Calculated properties

Compound	Symmetry	Case	measured	Functional	Result
thallium manganese iron telluride (Tl3MnFeTe4)	P1	-	-	r²SCAN	largest site-resolved magnetic moment 4.12 Bohr magnetons; magnetisation μ_0M 0.00 T; magnetic energy difference ΔE = E_other − E_FM (lowest-energy other order) -277.4 meV per magnetic atom
nickel manganese oxide (NiMnO2)	R-3m	-	-	HSE	computed energy band gap 3.3 eV
intermetallic Lu4ReRu	P4/mmm	-	-	r²SCAN	V/N 23 Å³/atom
wurtzite zinc sulfide	P6_3mc	[0001] axis strained uniaxially by +1.6%	unstrained ZnS (P63mc): volume 19.81 Å³/atom (diffraction)	GGA-PBEsol	V/N 19 Å³/atom
scandium yttrium gallium nitride (ScYGaN3)	P3m1	-	-	PET-OMat-S+D3(BJ) (machine-learned potential)	bulk elastic modulus 183 GPa
YB2 (yttrium diboride)	P6/mmm	constrained to the ScB2 lattice	-	r²SCAN	basal-plane ρλ 9.041 10⁻¹⁶ Ω m²; (ρλ)_c 12.55 10⁻¹⁶ Ω m²
CaPbClF3	P4/nmm	-	-	DD-r2SCANH with spin-orbit coupling	lowest direct band-to-band transition energy minus band gap in DD-r2SCANH 0.11 eV
ordered Ge0.5Si0.5O2	P2_1	neutral silicon vacancy, 24-atom host supercell	-	GGA-PBE	net spin magnetization integrated over the cell 4 Bohr magnetons; maximum local spin moment 0.799 Bohr magnetons
indium bismuth selenide (InBiSe)	P3m1	-	-	revPBE	computed energy band gap 0.0 eV
thallium lanthanum molybdenum oxide (TlLaMo2O8)	I-4	-	-	r2SCANh	V/N 15 Å³/atom
Rb2FeF4	I4/mmm	-	-	GGA-PBEsol	V/N 17 Å³/atom
intermetallic CsBaBi	P6_3/mmc	-	-	r2SCAN+rVV10	mass density 6.15 g/cm^3; cohesion energy 2.79 eV/atom
CuCl2	Cc	-	-	a study of an altermagnet's splitting in HSE06 (with r2SCAN+rVV10's k-mesh correction)	average altermagnetic spin splitting (HSE06) 0.092 eV
Co7Al	P-6m2	-	-	r²SCAN	mass density 8.34 g/cm^3; E_compound − E_competing phases 99 meV atom⁻¹; cohesion energy 4.62 eV/atom; electronic density of states at the Fermi level N(E_F) 0.78 per eV per atom
Bi2InSbS2Te4	Pm	two-dimensional (2D) nanosheet, 2-layer slab	-	PBE+D3(BJ)	cleaving energy 0.4 J m-2
calcium lanthanum nickel oxide (CaLa2NiO6)	Cmc2_1	-	-	r2SCAN+U	formation energy from the elements -2.7 eV/atom
Cs2GeP2O7	Pba2	-	-	r²SCAN	net magnetization 0.0 μB/atom
osbornite (titanium nitride)	-	substitutional phosphorus on the nitrogen site, 1 out of 16	-	r²SCAN	energy of substitution 4.3 eV
ThGeS	I4/mmm	-	-	r2SCAN+rVV10	formation energy from the elements -1.6 eV/atom
LiMgPdSb	F-43m	-	-	GGA-PBEsol	V/N 17 Å³/atom
La2AsTe	R-3m	-	-	r²SCAN	formation energy from the elements -1.9 eV/atom
MoCrC2	P-6m2	-	-	PBEsol, quasi-harmonic to first order	PBEsol coefficient of linear thermal expansion (CLTE) at 300 K, averaged over the three axes 4.2 10⁻⁶/K; average α_L (PBEsol, 300–1000 K) 5.7 10⁻⁶/K; Grüneisen γ (PBEsol, 300 K) 1.46
intermetallic LiPd	P-6m2	-	-	GGA-PBE	average DOS within approximately ±0.2 eV of the Fermi level 0.321 states/eV per atom; Fermi-surface average of v_F 7.414 10⁵ m/s; directionally averaged bare plasma frequency 5.966 eV; Drude ħω_p (ab-plane component) 6.908 eV; Drude plasma energy ħω_p along the c axis 3.367 eV; directionally averaged resistivity–mean free path product 12.00 10⁻¹⁶ Ω m²
1T-lithium vanadium disulfide	-	-	-	r2SCAN+rVV10	net magnetization 0.0 μB/atom